{"formula": "LaYTa2O8", "sg": "P2/c, #13", "case": "2:2 superlattice", "xc": "BLYP", "remark": "doubtful: it includes the strain energy of another functional's geometry", "formation energy [eV/atom]": -3.5}
{"formula": "AgTiSnS4", "sg": "Imma, #74", "xc": "r2SCAN", "remark": "has imaginary modes; may be too low, without LO-TO splitting", "highest phonon frequency [cm-1]": 359}
{"formula": "KMgCrBr6", "sg": "P-31c, #163", "xc": "r²SCAN+U+rVV10", "energy above hull [meV/atom]": 32, "density [g/cm³]": 3.60}
{"formula": "ScCu2Al2", "sg": "I4/mmm, #139", "xc": "r2SCAN", "mean Bader charge (Sc) [e]": 1.62, "mean Bader charge (Cu) [e]": -2.14, "mean Bader charge (Al) [e]": 1.33}
{"formula": "AlSb", "sg": "P42/mnm, #136", "case": "at a temperature of 300 K", "xc": "r²SCAN+rVV10", "lattice thermal conductivity [W/(m K)]": 17, "isotopically pure lattice thermal conductivity [W/(m K)]": 17, "lattice thermal conductivity in 100 nm grains [W/(m K)]": 8.2, "lattice thermal diffusivity [mm²/s]": 14, "isochoric heat capacity [MJ/(m³ K)]": 1.23, "heat capacity weighted anharmonic linewidth percent of frequency": 0.51, "experimental value": "AlSb (zincblende, F-43m): thermal conductivity = 0.56 W/(cm K) (300 K)"}
{"formula": "Ca6Si2NF", "sg": "Fm-3m, #225", "xc": "r²SCAN + spin-orbit coupling", "remark": "The undoped crystal's own electrons and holes change the coefficient by 10 μV/K or more up to 10¹⁸ per cm³ at 600 K and up to 10¹⁹ at 900 K, and the second set's often at heavier doping and lower temperature too. Those values hang on the gap, and on giving electrons and holes the same relaxation time. r2SCAN usually makes a gap too narrow. HSE06 gives these bands a gap of 0.66 eV", "undoped carriers of each sign (300 K) [per cm³]": 4e+15, "undoped carriers of each sign (600 K) [per cm³]": 5.5e+17, "undoped carriers of each sign (900 K) [per cm³]": 4.2e+18}
{"formula": "Sr2CoScPO3", "sg": "P4/nmm, #129", "xc": "r2SCAN", "highest phonon frequency [cm-1]": 762, "mean phonon frequency [cm-1]": 272, "Debye temperature of the mean phonon frequency [K]": 521, "widest phonon gap [cm-1]": 62, "zero point energy [meV/atom]": 50.5, "isochoric specific heat at 298 K [J/(g K)]": 0.471}
{"formula": "SrCd2P2", "sg": "P-3m1", "xc": "r²SCAN + spin-orbit coupling", "undoped Seebeck coefficient (a, 600 K) [μV/K]": -606, "undoped Seebeck coefficient (a, 900 K) [μV/K]": -403, "undoped Seebeck coefficient (c, 600 K) [μV/K]": 333, "undoped Seebeck coefficient (c, 900 K) [μV/K]": 332}
{"formula": "Ni2TiIn", "sg": "Fm-3m", "xc": "r2SCAN", "superconducting gap [meV]": 0.36, "gap spread [%]": 71, "London penetration depth [nm]": 65, "coherence length [nm]": 110, "Sommerfeld coefficient with phonon enhancement [mJ/(K² mol of formula units)]": 13, "states of both spins at Fermi level [per eV per atom]": 0.86}
{"formula": "CoRh4Zn2Sn", "sg": "P4/mmm", "xc": "r2SCAN", "absorption of a small sphere in water (400 to 700 nm) [μm²/μm³]": 14, "absorption of a small sphere in water (700 to 1350 nm) [μm²/μm³]": 4.6}
{"formula": "Mn2Pd5Pt5", "sg": "C2/m", "xc": "r2SCAN", "volume [Å³/atom]": 15}
{"formula": "TeSe2", "sg": "C2/m, #12", "xc": "r²SCAN+rVV10", "nearest neighbours (Se–Se) [Å]": 2.37, "nearest neighbours (Te–Se) [Å]": 2.82}
{"formula": "CsRb2TeF", "sg": "P4/mmm", "xc": "r²SCAN+rVV10", "calculated band gap [eV]": 2.6}
{"formula": "NaCuZrTeSe2", "sg": "Cmcm", "xc": "r2SCAN", "formation energy [eV/atom]": -1.1}
{"formula": "MnAlSn", "sg": "P4/nmm", "case": "spins up-up-down-down", "xc": "PBEsol", "calculated band gap [eV]": 0.0}
{"formula": "amorphous NiIrAlP alloy (atomic ratio Ni:Ir:Al:P = 36:28:20:16)", "xc": "r2SCAN", "remark": "a learned potential made the glass", "Kubo-Greenwood resistivity at 300 K [μΩ cm]": 183}
{"formula": "CsMnC3N3", "sg": "Fm-3m, #225", "case": "uniaxially strained by -2.25% along [111], zero transverse strain", "xc": "r2SCAN", "density of states within about 0.4 eV of the Fermi level [states/eV per atom]": 0.210, "spin polarisation near the Fermi level [%]": -100, "largest spin moment on one atom [μB]": 1.482}
{"formula": "Cs3KMo2S8", "sg": "P-3m1, #164", "xc": "r²SCAN+rVV10", "nearest neighbours (Mo–S) [Å]": 2.16, "nearest neighbours (K–S) [Å]": 3.02, "nearest neighbours (Cs–S) [Å]": 3.49}
{"formula": "KMgInAs2", "sg": "C2/m, #12", "xc": "r²SCAN+rVV10", "distance to the next valence band [eV]": 0.00}
{"formula": "YMgRhSi2", "sg": "C2/m", "xc": "HSE06", "calculated band gap [eV]": 0.0}
{"formula": "Rb2AcYS4", "sg": "P2/m", "xc": "r2SCAN", "highest zone-centre vibration of the computed cell [cm⁻¹]": 265.4}
{"formula": "K3Y2SbTe6", "sg": "C2/m, #12", "case": "Sb-121 Mossbauer data", "xc": "r²SCAN+rVV10", "isomer shift against InSb (Sb) [mm/s]": -7.17, "quadrupole coupling (Sb) [mm/s]": 1.36, "field gradient Vzz (Sb) [×10²¹ V/m²]": -3.10, "field gradient's asymmetry (Sb)": 0.01}
{"formula": "SiSeS", "sg": "P21/c, #14", "case": "N_{S} defect, under the most favorable growth conditions for the defect", "xc": "r²SCAN+rVV10 with HSE06 band edges", "formation energy with Fermi level at valence band top (charge +1) [eV]": 3.78, "formation energy with Fermi level at valence band top (charge 0) [eV]": 3.06, "formation energy with Fermi level at valence band top (charge -1) [eV]": 4.10}
{"formula": "C12H12F5NO4Ti", "sg": "P-1", "xc": "HSE06", "calculated least direct gap [eV]": 4.12, "calculated band gap with spin-orbit coupling [eV]": 4.12}
{"formula": "Eu3Pt7B2", "sg": "R-3m", "xc": "r2SCAN", "permittivity at 633 nm (ε1)": -7.5, "permittivity at 633 nm (ε2)": 19}
{"formula": "KBiMgBr6", "sg": "P312, #149", "xc": "r²SCAN shifted to the HSE06 gap + spin-orbit coupling", "refractive index at long wavelengths": 2.00, "electronic permittivity": 3.99, "refractive index at 589 nm": 2.12, "birefringence at long wavelengths": 0.062, "birefringence at 589 nm": 0.080, "Abbe number": 9.3}
{"formula": "Ta2VO6", "sg": "P42/mnm, #136", "xc": "r2SCAN", "volume [Å³/atom]": 12, "experimental value": "volume = 11.05 Å³/atom (diffraction)"}
{"formula": "Cu2InAlTe4(100) surface", "sg": "I-4, #82", "case": "15.2 Å thin film", "xc": "PBEsol+D3(BJ)", "calculated band gap [eV]": 1.0}
{"formula": "KGdTe2", "sg": "R-3m, #166", "xc": "r²SCAN+rVV10", "nearest neighbours (Gd–Te) [Å]": 3.12, "nearest neighbours (K–Te) [Å]": 3.48}
{"formula": "MgBi2O6", "sg": "P-31m, #162", "xc": "PBEsol", "volume [Å³/atom]": 13}
{"formula": "β-Si3N4", "case": "interstitial phosphorus diffusion, q=-1", "xc": "CCSD(T) embedded in RPA+", "remark": "this method missed its lab check", "migration barrier (along [0 0 1]) [eV]": 0.67}
{"formula": "Be4PoTe3", "sg": "I-42m, #121", "xc": "HSE06+D3", "volume [Å³/atom]": 22}